PrNiO3 (Pnma, 20 atoms per cell, diffraction) | measured | unit cell volume 222 Å³
HfGa3 (I4/mmm, 8 atoms per cell, diffraction) | measured | unit cell volume 136 Å³
KAl2P2H8O12F (Pba2, Z = 2, diffraction) | measured | unit cell volume 502 Å³
Fe2Ti (MgZn2 type Laves phase, P63/mmc, 12 atoms per cell) | measured | unit cell volume 155 Å³
TiSbCo (MgAgAs type (half-Heusler), F-43m, Z = 4) | measured | unit cell volume 202 Å³
CaAl2Ge2 (P-3m1, 5 atoms per cell, 293 K, diffraction) | measured | unit cell volume 108 Å³
CaO (NaCl type, Fm-3m, 8 atoms per cell) | measured | unit cell volume 111 Å³
PtSe2 (P-3m1, Z = 1, diffraction) | measured | unit cell volume 61 Å³
LiLuF4 (scheelite type, I41/a, Z = 4) | measured | unit cell volume 279 Å³
Ag2SrV4O12 (P4/nbm, 38 atoms per cell, powder diffraction) | measured | unit cell volume 562 Å³
GaAgS2 (I-42d, Z = 4, diffraction) | measured | unit cell volume 338 Å³
ScN (rock salt, Fm-3m, Z = 4) | measured | unit cell volume 91 Å³
CdHo2S4 (spinel, Fd-3m, 56 atoms per cell) | measured | unit cell volume 1390 Å³
ZrTe (NiAs type, P63/mmc, Z = 2, 298 K) | measured | unit cell volume 90 Å³
CeIrIn (P-62m, 9 atoms per cell) | measured | unit cell volume 202 Å³
AcF3 (LaF3 type (tysonite), P63/mmc, 8 atoms per cell) | measured | unit cell volume 120 Å³
In2Se3 (α, P63mc, Z = 2, 298 K) | measured | unit cell volume 270 Å³
Ni2MnGa (L2_1 austenite, Fm-3m, 16 atoms per cell) | measured | unit cell volume 197 Å³
HfN (cF8, Fm-3m, 8 atoms per cell, powder, made by milling Hf in nitrogen) | measured | unit cell volume 93 Å³
C7H7NO2 (P-1, Z = 2, 120 K, diffraction) | measured | unit cell volume 309 Å³
PrOBr (P4/nmm, Z = 2, single crystal, 293 K, single-crystal X-ray diffraction) | measured | unit cell volume 124 Å³
Fe17Lu2 (Ni17Th2 type, P63/mmc, 38 atoms per cell) | measured | unit cell volume 501 Å³
Y5Sn3 (P63/mcm, Z = 2, diffraction) | measured | unit cell volume 449 Å³
Ca2CoSi2O7 (P-421m, 24 atoms per cell, 297 K, diffraction) | measured | unit cell volume 309 Å³
YMgNi4 (C15b, F-43m, 24 atoms per cell, 298 K, phase in as-cast multiphase alloy, some Cu on Ni sites, XRD Rietveld refinement) | measured | unit cell volume 346 Å³
La7Ir3 (hexagonal Th7Fe3-type, P63mc, 20 atoms per cell, powder x-ray diffraction) | measured | unit cell volume 588 Å³
InH12N3O3F6 (R3c, hexagonal axes, Z = 6, diffraction) | measured | unit cell volume 1370 Å³
C9H6O7Sr (P-1, Z = 2, 200 K, diffraction) | measured | unit cell volume 488 Å³
TiO2 (anatase, I41/amd, 12 atoms per cell) | measured | unit cell volume 136 Å³
GdBO3 (P63/mmc, 10 atoms per cell, diffraction) | measured | unit cell volume 126 Å³
Al2AgCl5O (Pbca, 72 atoms per cell, diffraction) | measured | unit cell volume 1790 Å³
NiSe (P63/mmc, 4 atoms per cell, diffraction) | measured | unit cell volume 62 Å³